Computed values

HSE06 hybrid DFT run on Ba4PoSe3 (Pmmm) finished: calculated band gap = 2.32 eV
r2SCANh run on monoclinic Sr2CaWO6 finished: calculated band gap = 4.46 eV; vs expt.: optical gap 3.6 eV (at room temperature, from the onset of optical absorption)
HSE06 hybrid DFT run on Zn6Ga10Ge9N26 (P3) finished: calculated band gap = 2.94 eV
r2SCAN+rVV10 run on La6AgTe5 (lanthanum silver telluride) (C2/m) finished: calculated band gap = 0.00 eV
HSE06 hybrid DFT run on Hg2C2S3I4 (P2_1/c) finished: calculated band gap = 2.54 eV
HSE06 hybrid DFT run on Sr2RhO4 (I4/mmm) finished: calculated band gap = 0.00 eV
r2SCAN meta-GGA run on calcite-type AlBO3 finished: calculated band gap = 6.85 eV
HSE06 hybrid DFT run on HfxTi1−xS3 (x = 0.9) (P2_1/m), configurationally random alloy finished: calculated band gap = 1.87 eV
HSE06 hybrid DFT run on ZrSiC2 (P6_3mc) finished: calculated band gap = 1.57 eV
HSE06 hybrid DFT run on CuAgCdSnSe2Te2 (P1) finished: calculated band gap = 0.60 eV
HSE06 hybrid DFT run on Na3Li(CO3)2 (C2/m) finished: calculated band gap = 6.29 eV
r2SCAN meta-GGA run on Cd3Hg3S2Se4 (P3m1) (remark: doubtful: the gap is so narrow that the bands may be crossed or inverted) finished: calculated band gap = 0.11 eV
r2SCAN meta-GGA run on Sc2PdAl4Ge2 (I4/mmm) finished: calculated band gap = 0.00 eV
BEEF-vdW run on ordered Rb0.8K0.2H (R-3m) finished: calculated band gap = 3.23 eV
r2SCAN meta-GGA run on LaCrO3 (R-3c) finished: calculated band gap = 2.41 eV; vs expt.: LaCrO3 (Pnma): band gap 3.21 eV (powder)
r2SCAN0 run on AgAuAl2S4 (silver gold aluminum sulfide) (P222_1) finished: calculated band gap = 3.30 eV